Calculations on Ga4IrNiCo2 in R-3m with r2SCAN yield a C11 of 294 GPa, a C12 of 133 GPa, a C13 of 117 GPa, a C33 of 317 GPa, a C44 of 61.4 GPa and a C14 of -25.2 GPa.

Calculations on TiSe in Pnma with optB86b-vdW yield a cell volume per atom of 17.3 Å3/atom. When it is measured, the volume is 17.56 Å³/atom (diffraction).

With r2SCAN, we obtain for Pt2Sn2S7Te in Cm (shear strain of +3.6% between the [001] and [010] directions) a theoretical bandgap energy of 0.63 eV.

Calculations on PtGe2 in P-1 with r2SCAN yield a mean ε2 over 800–2500 nm (interband only, no Drude term) of 30.